{"formula": "hexagonal Co3Ni", "sg": "P63/mmc", "xc": "PBEsol+DMFT at 600 K with a fixed double counting", "magnetic ions' share of the states at the poorer edge of the gap by DMFT, taken as 0 if there is no gap or a wide band sets it [%]": 0.00, "electronic heat capacity coefficient by DMFT [mJ/(mol K²)]": 88.0}
{"formula": "tetragonal TiCo2P2", "sg": "I4/mmm", "xc": "PBEsol+DMFT", "electronic heat capacity coefficient γ [mJ/(mol K²)]": 17.455}
{"formula": "orthorhombic LaAu2Al", "sg": "Pnma", "xc": "r²SCAN", "energy above hull [meV/atom]": 65, "cohesive energy [eV/atom]": 4.38, "states at Fermi level [per eV per atom]": 0.61, "unenhanced Sommerfeld coefficient [mJ/(mol K²)]": 5.72, "density [g/cm³]": 10.69, "formation energy with spin-orbit coupling [eV/atom]": -0.812}
{"formula": "NdRh2B2C", "sg": "I4/mmm", "case": "(100) surface, 3.8 Å film", "xc": "PBEsol+DMFT", "electronic heat capacity coefficient γ [mJ/(mol K²)]": 4.788}
{"formula": "rhombohedral Ti2Ir3Al2", "sg": "R-3m", "xc": "r²SCAN", "energy above hull [meV/atom]": 75, "cohesive energy [eV/atom]": 6.37, "states at Fermi level [per eV per atom]": 0.40, "unenhanced Sommerfeld coefficient [mJ/(mol K²)]": 6.58, "density [g/cm³]": 11.08, "formation energy with spin-orbit coupling [eV/atom]": -0.944}
{"formula": "orthorhombic CaLaPt2", "sg": "Amm2", "xc": "r²SCAN", "energy above hull [meV/atom]": 0.0, "cohesive energy [eV/atom]": 5.49, "states at Fermi level [per eV per atom]": 0.48, "unenhanced Sommerfeld coefficient [mJ/(mol K²)]": 4.48, "density [g/cm³]": 9.83, "formation energy with spin-orbit coupling [eV/atom]": -1.096}
{"formula": "orthorhombic Sr2GeSe2S2", "sg": "Ama2", "xc": "r2SCAN+rVV10", "vibrational entropy (50 K) [J/(mol K)]": 35.0, "vibrational entropy (100 K) [J/(mol K)]": 95.9, "vibrational entropy (200 K) [J/(mol K)]": 189.0, "vibrational entropy (298 K) [J/(mol K)]": 252.0, "vibrational entropy (600 K) [J/(mol K)]": 369.6, "vibrational entropy (1000 K) [J/(mol K)]": 457.8}
{"formula": "Zr2TiAu", "sg": "Ama2", "xc": "r²SCAN", "energy above hull [meV/atom]": 28, "cohesive energy [eV/atom]": 5.22, "states at Fermi level [per eV per atom]": 0.90, "unenhanced Sommerfeld coefficient [mJ/(mol K²)]": 8.44, "density [g/cm³]": 9.08, "formation energy with spin-orbit coupling [eV/atom]": -0.383}
{"formula": "InAl4As4Sb", "sg": "Imm2", "xc": "r²SCAN", "lowest optical phonon at the zone centre (negative if imaginary) [cm⁻¹]": 55.03, "mean linear thermal expansion coefficient at 300 K [10⁻⁶/K]": 4.088, "mean Grüneisen parameter at 300 K": 0.560, "heat capacity at constant pressure at 300 K [J/(mol K)]": 225.5, "entropy at 298.15 K [J/(mol K)]": 307.7}
{"formula": "BaSn2Te4", "sg": "I422", "xc": "r2SCAN+rVV10", "energy above hull [meV/atom]": 98, "cohesive energy [eV/atom]": 3.44, "states at Fermi level [per eV per atom]": 0.29, "unenhanced Sommerfeld coefficient [mJ/(mol K²)]": 4.76, "density [g/cm³]": 5.57, "formation energy with spin-orbit coupling [eV/atom]": -0.691}
{"formula": "Ni6GaAs", "sg": "P4/mmm", "xc": "r²SCAN", "energy above hull [meV/atom]": 25, "cohesive energy [eV/atom]": 4.43, "states at Fermi level [per eV per atom]": 0.56, "unenhanced Sommerfeld coefficient [mJ/(mol K²)]": 10.64, "density [g/cm³]": 9.31}
{"formula": "monoclinic CuAlZrSiN4", "sg": "Pc", "xc": "a learned potential, harmonic, at constant volume, without any electrons' part, on a structure that the potential relaxed and DFT didn't", "harmonic heat capacity at 298 K by a learned potential [J/(mol K)]": 132.8}
{"formula": "tetragonal SmCuP2", "sg": "I4/mmm", "xc": "r²SCAN", "energy above hull [meV/atom]": 37, "states at Fermi level [per eV per atom]": 0.19, "unenhanced Sommerfeld coefficient [mJ/(mol K²)]": 1.84, "density [g/cm³]": 6.51}
{"formula": "orthorhombic Ca2Ru2Ga", "sg": "Immm", "xc": "r²SCAN", "energy above hull [meV/atom]": 22, "cohesive energy [eV/atom]": 4.15, "states at Fermi level [per eV per atom]": 0.39, "unenhanced Sommerfeld coefficient [mJ/(mol K²)]": 4.60, "density [g/cm³]": 5.64}
{"formula": "Fe2O3", "sg": "C2/m", "case": "element: Fe", "xc": "harmonic phonons (r2SCAN+U, with PBEsol+U's Born charges)", "ratio of the lowest phonon gap's upper edge to its lower (1 if there is no gap) by r2SCAN+U": 1, "zero-point energy by r2SCAN+U [meV per atom]": 68.1, "vibrational entropy at 298 K by r2SCAN+U [J/(mol K)]": 87.0, "harmonic heat capacity at 298 K by r2SCAN+U [J/(mol K)]": 95.0, "mean frequency of Fe's vibrations by r2SCAN+U [cm⁻¹]": 255, "mean force constant of Fe by r2SCAN+U [N/m]": 270, "experimental value": "Fe2O3 (R-3c): standard entropy 87.4 J/(mol K) (298.15 K, evaluated compilation), heat capacity 104.6 J/(mol K) (298 K)"}
{"formula": "hexagonal MgNi2In", "sg": "P63/mmc", "xc": "PBEsol+DMFT", "electronic heat capacity coefficient γ [mJ/(mol K²)]": 8.600}
{"formula": "hexagonal Co4Ni3Pd", "sg": "P-6m2", "xc": "PBEsol+DMFT", "electronic heat capacity coefficient γ [mJ/(mol K²)]": 168.88}
{"formula": "Mn4CoRu", "sg": "Cmmm", "xc": "r²SCAN", "energy above hull [meV/atom]": 80, "cohesive energy [eV/atom]": 4.09, "states at Fermi level [per eV per atom]": 0.52, "unenhanced Sommerfeld coefficient [mJ/(mol K²)]": 7.32, "density [g/cm³]": 7.96}
{"formula": "cubic MnCuAu2", "sg": "Fm-3m", "xc": "r²SCAN", "energy above hull [meV/atom]": 36, "cohesive energy [eV/atom]": 3.68, "states at Fermi level [per eV per atom]": 0.30, "unenhanced Sommerfeld coefficient [mJ/(mol K²)]": 2.80, "density [g/cm³]": 13.73, "formation energy with spin-orbit coupling [eV/atom]": -0.200}
{"formula": "rhombohedral Co2AgCu(11-20) surface", "sg": "R3m", "case": "slab thickness = 3.9 Å", "xc": "PBEsol+DMFT", "electronic heat capacity coefficient γ [mJ/(mol K²)]": 145.12}
{"formula": "monoclinic chromium(III) sulfide (Cr2S3)", "sg": "P21/m", "xc": "r²SCAN", "vibrational entropy (50 K) [J/(mol K)]": 5.5, "vibrational entropy (100 K) [J/(mol K)]": 26.0, "vibrational entropy (200 K) [J/(mol K)]": 76.5, "vibrational entropy (298 K) [J/(mol K)]": 117.5, "vibrational entropy (600 K) [J/(mol K)]": 198.5, "vibrational entropy (1000 K) [J/(mol K)]": 261.0}
{"formula": "WFeSi", "sg": "F-43m", "xc": "r²SCAN", "isochoric heat capacity (50 K) [J/(mol K)]": 8.1, "isochoric heat capacity (100 K) [J/(mol K)]": 27.6, "isochoric heat capacity (200 K) [J/(mol K)]": 54.0, "isochoric heat capacity (298 K) [J/(mol K)]": 63.9, "isochoric heat capacity (600 K) [J/(mol K)]": 72.0, "isochoric heat capacity (1000 K) [J/(mol K)]": 73.8}
{"formula": "melt-quenched amorphous 89SiO2–11CaO (mol%)", "xc": "r2SCAN+rVV10", "remark": "a learned potential made the glass", "vibrational entropy at 300 K [k_B per atom]": 1.78, "zero-point energy [meV/atom]": 101}
{"formula": "monoclinic La2Fe2B2C", "sg": "C2/m", "xc": "r²SCAN", "energy above hull [meV/atom]": 106, "cohesive energy [eV/atom]": 5.55, "states at Fermi level [per eV per atom]": 0.52, "unenhanced Sommerfeld coefficient [mJ/(mol K²)]": 8.54, "density [g/cm³]": 6.52}
{"formula": "cubic FeIr3", "sg": "Pm-3m", "xc": "PBEsol+DMFT", "electronic heat capacity coefficient γ [mJ/(mol K²)]": 14.396}
{"formula": "hexagonal Sc2Fe6Ge3", "sg": "P-62m", "xc": "r²SCAN", "energy above hull [meV/atom]": 120, "cohesive energy [eV/atom]": 4.58, "states at Fermi level [per eV per atom]": 0.58, "unenhanced Sommerfeld coefficient [mJ/(mol K²)]": 15.0, "density [g/cm³]": 6.49}
{"formula": "orthorhombic Co2SbAs", "sg": "Pmmn", "xc": "r²SCAN", "energy above hull [meV/atom]": 64, "cohesive energy [eV/atom]": 3.81, "states at Fermi level [per eV per atom]": 0.50, "unenhanced Sommerfeld coefficient [mJ/(mol K²)]": 4.72, "density [g/cm³]": 8.67, "formation energy with spin-orbit coupling [eV/atom]": -0.094}
{"formula": "orthorhombic ZrOsP", "sg": "Pnma", "xc": "r²SCAN", "energy above hull [meV/atom]": 11, "cohesive energy [eV/atom]": 6.76, "states at Fermi level [per eV per atom]": 0.53, "unenhanced Sommerfeld coefficient [mJ/(mol K²)]": 3.75, "density [g/cm³]": 11.25, "formation energy with spin-orbit coupling [eV/atom]": -1.016}
{"formula": "tetragonal Hf2Hg", "sg": "I4/mmm", "xc": "r²SCAN", "vibrational entropy (50 K) [J/(mol K)]": 25.5, "vibrational entropy (100 K) [J/(mol K)]": 61.8, "vibrational entropy (200 K) [J/(mol K)]": 108.9, "vibrational entropy (298 K) [J/(mol K)]": 137.7, "vibrational entropy (600 K) [J/(mol K)]": 189.6, "vibrational entropy (1000 K) [J/(mol K)]": 227.7}
{"formula": "monoclinic LaY5Se6", "sg": "C2/m", "xc": "r²SCAN", "energy above hull [meV/atom]": 8, "cohesive energy [eV/atom]": 5.35, "states at Fermi level [per eV per atom]": 0.53, "unenhanced Sommerfeld coefficient [mJ/(mol K²)]": 15.0, "density [g/cm³]": 5.94}
{"formula": "cubic VSi", "sg": "P213", "xc": "PBEsol+DMFT", "electronic heat capacity coefficient γ [mJ/(mol K²)]": 2.772}
{"formula": "BaCu2Se2", "sg": "Pnma", "xc": "r²SCAN", "isochoric heat capacity (50 K) [J/(mol K)]": 59.0, "isochoric heat capacity (100 K) [J/(mol K)]": 98.5, "isochoric heat capacity (200 K) [J/(mol K)]": 117.0, "isochoric heat capacity (298 K) [J/(mol K)]": 121.0, "isochoric heat capacity (600 K) [J/(mol K)]": 124.0, "isochoric heat capacity (1000 K) [J/(mol K)]": 124.5}